Simulation summary

## Pb2O(SeO4) (space group C2/m)
r2SCAN results
optical dielectric constant: 4.09
lattice contribution to the static dielectric constant: 21.6
refractive index n: 2.02
double refraction: 0.101
sub-gap reflectivity R: 0.114
electronic polarizability αe: 16.1 Å³ per formula unit

## ZnVO(PO4) (space group C2/c)
HSE06 results
optical dielectric constant: 3.39
refractive index n: 1.84
double refraction: 0.180
sub-gap reflectivity R: 0.088
electronic polarizability αe: 9.73 Å³ per formula unit

## Li5SbO5 (space group C2/m)
HSE06 results
optical dielectric constant: 2.96
refractive index n: 1.72
double refraction: 0.034
sub-gap reflectivity R: 0.070
electronic polarizability αe: 10.0 Å³ per formula unit

## CsLiN2H4S2O6 (space group P-1)
r2SCAN results
optical dielectric constant: 2.31
lattice contribution to the static dielectric constant: 2.73
refractive index n: 1.52
double refraction: 0.011
sub-gap reflectivity R: 0.043
electronic polarizability αe: 14.8 Å³ per formula unit

## K4Fe3F12 (space group C2/m)
HSE06 results
optical dielectric constant: 2.26
refractive index n: 1.50
double refraction: 0.020
sub-gap reflectivity R: 0.040
electronic polarizability αe: 18.8 Å³ per formula unit

## Pd(AsF6)Br (space group P1)
r2SCAN+rVV10 shifted to the HSE06 gap results
optical dielectric constant: 8.79
zero-frequency electronic birefringence Δn(0): 2.967
birefringence at 589 nm: 1.113
threshold energy for direct absorption of 1 per micrometer: 1.52 eV
theoretical energy difference ΔE (absorption onset minus band gap): 0.12 eV

## CsIOF4 (space group Pnma)
HSE06 results
optical dielectric constant: 2.19
refractive index n: 1.48
double refraction: 0.025
sub-gap reflectivity R: 0.038
electronic polarizability αe: 9.77 Å³ per formula unit

## MnBPO (space group Pmc2_1)
HSE06 results
optical dielectric constant: 8.01
refractive index n: 2.83
double refraction: 0.063
sub-gap reflectivity R: 0.228
electronic polarizability αe: 8.34 Å³ per formula unit

## LuBiO4 (space group P2/c)
HSE06 results
optical dielectric constant: 5.18
refractive index n: 2.28
double refraction: 0.111
sub-gap reflectivity R: 0.152
electronic polarizability αe: 10.5 Å³ per formula unit

## YF3 (space group P-3c1)
HSE06 results
optical dielectric constant: 2.55
refractive index n: 1.60
double refraction: 0.009
sub-gap reflectivity R: 0.053
electronic polarizability αe: 3.74 Å³ per formula unit
observed: YF3 (Pnma): electronic permittivity = 2.289 (along a, 295 K, polarized infrared reflectance), refractive index = 1.46 (at 2500 nm)

## C4H6FN3Zn (space group I-42d)
HSE06 results
optical dielectric constant: 2.52
refractive index n: 1.59
double refraction: 0.011
sub-gap reflectivity R: 0.052
electronic polarizability αe: 11.5 Å³ per formula unit

## Ir2Se3 (space group R-3c)
HSE06 results
optical dielectric constant: 15.7
refractive index n: 3.97
double refraction: 0.066
sub-gap reflectivity R: 0.357
electronic polarizability αe: 18.9 Å³ per formula unit

## TlBiTe2 (space group R-3m)
HSE06 results
optical dielectric constant: 22.4
refractive index n: 4.73
double refraction: 0.303
sub-gap reflectivity R: 0.424
electronic polarizability αe: 29.1 Å³ per formula unit

## Ba3PN (space group P63/mmc)
r2SCAN and r2SCAN+rVV10 results
remark: has imaginary modes
optical dielectric constant: 8.70
refractive index n: 2.95
double refraction: 0.122
sub-gap reflectivity R: 0.244
electronic polarizability αe: 24.8 Å³ per formula unit
highest LO frequency of the IR-active modes: 422 cm-1

## NiInGaF6 (space group P312)
HSE06 results
optical dielectric constant: 2.49
refractive index n: 1.58
double refraction: 0.001
sub-gap reflectivity R: 0.050
electronic polarizability αe: 11.2 Å³ per formula unit

## Na2Cu3Ge4O12 (space group P-1)
HSE06 results
optical dielectric constant: 3.24
refractive index n: 1.80
double refraction: 0.143
sub-gap reflectivity R: 0.082
electronic polarizability αe: 26.3 Å³ per formula unit

## NASICON-type AgHf2(PO4)3
HSE06 results
optical dielectric constant: 2.81
refractive index n: 1.68
double refraction: 0.031
sub-gap reflectivity R: 0.064
electronic polarizability αe: 23.0 Å³ per formula unit

## Y2CoCrO6 (space group P2_1/c)
HSE06 results
optical dielectric constant: 5.05
refractive index n: 2.25
double refraction: 0.038
sub-gap reflectivity R: 0.147
electronic polarizability αe: 14.6 Å³ per formula unit

## Sr(OH)2·H2O (space group Pmc2_1)
r2SCAN and r2SCAN+rVV10 results
optical dielectric constant: 2.61
lattice contribution to the static dielectric constant: 4.42
refractive index n: 1.61
double refraction: 0.047
sub-gap reflectivity R: 0.055
electronic polarizability αe: 6.11 Å³ per formula unit

## Zn2NiSeO6 (space group C2/c)
r2SCAN+U and HSE06 results
optical dielectric constant: 3.99
lattice contribution to the static dielectric constant: 7.21
refractive index n: 2.00
double refraction: 0.083
sub-gap reflectivity R: 0.111
electronic polarizability αe: 12.5 Å³ per formula unit

## ZrSeS2 (space group P2_1/m)
r2SCAN and r2SCAN+rVV10 results
optical dielectric constant: 7.61
lattice contribution to the static dielectric constant: 3.06
refractive index n: 2.76
double refraction: 0.755
sub-gap reflectivity R: 0.219
electronic polarizability αe: 14.6 Å³ per formula unit

## LiTlO2 (space group I4_1/amd)
HSE06 results
optical dielectric constant: 5.30
refractive index n: 2.30
double refraction: 0.097
sub-gap reflectivity R: 0.155
electronic polarizability αe: 6.72 Å³ per formula unit

## Bi6TiO8(PO4)2 (space group C2)
r2SCAN results
optical dielectric constant: 4.94
lattice contribution to the static dielectric constant: 31.8
refractive index n: 2.22
double refraction: 0.086
sub-gap reflectivity R: 0.144
electronic polarizability αe: 46.8 Å³ per formula unit

## CaZrSiO5 (space group C2/c)
HSE06 results
optical dielectric constant: 3.28
refractive index n: 1.81
double refraction: 0.075
sub-gap reflectivity R: 0.083
electronic polarizability αe: 10.6 Å³ per formula unit